Computed values

## B2 RuZr
LAK results
volume: 18.2 Å³/atom
expt.: volume 17.21 Å³/atom (diffraction)

## rhombohedral Ac2La3 in R-3m
r2SCAN+rVV10 results
volume: 39.5 Å³/atom

## hcp Pd in P63/mmc
MEAM (force field) results
volume: 14.7 Å³/atom
expt.: Pd (Fm-3m): volume 14.75 Å³/atom (diffraction)

## Cu2MnSiTe4 in I-42m
r²SCAN results
volume: 27.2 Å³/atom

## GdBO3 in P21/c
r²SCAN results
volume: 12.1 Å³/atom
expt.: GdBO3 (P63/mmc): volume 12.60 Å³/atom (diffraction)

## Ba2EuTaO6 in Fm-3m
r²SCAN results
volume: 15.6 Å³/atom

## B3 BeSe
rSCAN results
volume: 17.1 Å³/atom

## trigonal Bi2Sr2Ca in P-3m1
LDA results
volume: 35.9 Å³/atom

## SnTe2S6 in R-3
r2SCAN+rVV10 results
volume: 25.8 Å³/atom

## BiGa(PO4)2 in C2
r²SCAN results
volume: 15.1 Å³/atom

## trigonal YKSb4O12 in P-31m
r²SCAN results
volume: 14.5 Å³/atom

## Li5Mn3P4 in I-42m
r²SCAN results
volume: 16.2 Å³/atom

## hexagonal PtIr in P-6m2, superlattice with 3/3 periodicity
GGA-PBEsol results
volume: 14.6 Å³/atom

## LiVF3 in R-3
HSE results
volume: 11.0 Å³/atom

## rhombohedral Cu3Co2 in R-3m, +0.5% equibiaxial strain in (0001)
MEAM (force field) results
volume: 11.7 Å³/atom

## monoclinic MnO5S in C2/c
GGA-PBE results
volume: 11.5 Å³/atom